DFT results

wadsleyite (Mg2SiO4) (space group Imma), magnesium self-interstitial | r2SCAN with HSE06 band edges (remark: further charges may be stable) | ZPL energy for hole capture by the 0 charge state: 5.07 eV | Franck–Condon relaxation energy on hole trapping by the 0 charge state: 2.27 eV | mean energy of the phonons coupled to hole capture by a centre of charge 0: 76 meV | Huang–Rhys factor S (lower bound, hole capture, q = 0): 29.8 | classical energy barrier for hole capture by multiphonon emission at charge 0: 0.87 eV | photoluminescence peak energy for radiative recombination of a valence-band hole with the defect in charge state 0: 2.80 eV
γ-CuI (space group F-43m) | PBEsol, with the gap widened to HSE06's | electronic dielectric constant with a scissor shift to the HSE06 band gap: 5.3 | static dielectric constant with the band gap corrected to the HSE06 value: 6.5
cubic Al2Ca3Si3O12 (space group Ia-3d) | PET-MAD, Reuss's bound at 300 K, on a structure that the potential relaxed and DFT didn't | incompressibility: 153 GPa; vs expt.: bulk modulus = 168.4 GPa (cubic garnet, single crystal, Brillouin spectroscopy)
trigonal TaTi3Mg8CO7N4 (space group P3m1) | r²SCAN | density: 5.05 g/cm^3 | energy above the lowest-energy combination of other phases: 30 meV atom⁻¹ | crystal binding energy relative to isolated atoms: 5.79 eV atom⁻¹ | DOS at E_F: 0.13 per eV per atom
hexagonal Ga3Au2La (space group P6/mmm) | r²SCAN | lanthanum 5d occupation number per atom: 2.1 | barycentre of the filled part of the La 5d band referenced to the Fermi energy: -2.89 eV | lanthanum 4f occupation number per atom: 0.2 | barycentre of the filled part of the La 4f band referenced to the Fermi energy: -1.90 eV | gold 5d occupation number per atom: 9.5 | barycentre of the filled part of the Au 5d band referenced to the Fermi energy: -5.52 eV
monoclinic Sc4NBrCl4 (space group C2/m) | r²SCAN | N-site V_zz: -1.52 ×10²¹ V/m² | magnitude of the N quadrupole coupling constant: 0.750 MHz | highest ν_NQR(N): 0.581 MHz | Br-site V_zz: -19.6 ×10²¹ V/m² | Br-site field-gradient asymmetry parameter: 0.98
Sc2SnO5 (space group P21/c) | r²SCAN | E_form: -3.06 eV atom⁻¹
Pd3AgZn (space group C2/m) | r²SCAN | incompressibility: 152 GPa
Sr2AgAu6Si (space group C2/m) | r²SCAN | Sr-site V_zz: 1.88 ×10²¹ V/m² | Sr-site field-gradient asymmetry parameter: 0.07 | magnitude of the Sr quadrupole coupling constant: 13.8 MHz | highest ν_NQR(Sr): 2.31 MHz | Ag-site V_zz: -11.6 ×10²¹ V/m² | Ag-site field-gradient asymmetry parameter: 0.15
hexagonal AlCu3Ca2 (space group P63/mmc) | r²SCAN | shear modulus μ: 35.1 GPa | tensile modulus: 89.5 GPa | Poisson's ratio: 0.27 | density: 4.57 g/cm^3 | B: 66.0 GPa | universal anisotropy: 0.06
F-43m InSb(110) on Fd-3m Si(110) | r2SCAN+rVV10 with HSE06 band edges | valence band offset (InSb relative to Si): 0.121 eV | conduction band offset (InSb relative to Si): -0.778 eV; vs expt.: the interface of Si with InSb: valence band offset = 0 eV (in size, (110) face, amorphous Si overlayer, photoemission), conduction band offset = 0.94 eV (in size, (110) face, amorphous Si overlayer, photoemission)
Y2Te3 (space group Fddd), (010) surface | r²SCAN | surface IP: 5.25 eV
tetragonal Pt3Cs10Ge4 (space group I-42m) | r²SCAN | E_form: -0.12 eV atom⁻¹
orthorhombic Bi2Pd8S (space group Immm) | r²SCAN | CIE L*: 79 | colour parameter a*: 1 | CIELAB yellow-blue coordinate b*: 8 | C* (CIELAB color): 9
Al3Ga3P2As4 (space group P3m1) | GFN1-xTB (tight binding) | incompressibility: 61 GPa
rock-salt GaN (space group Fm-3m) | HSE | calculated min. direct gap: 4.22 eV | density: 7.46 g/cm^3 | energy above the lowest-energy combination of other phases: 476 meV atom⁻¹; vs expt.: GaN (P63mc): density = 6.15 g/cm³ (298 K); GaN (hexagonal, P63mc): band gap = 3.4 eV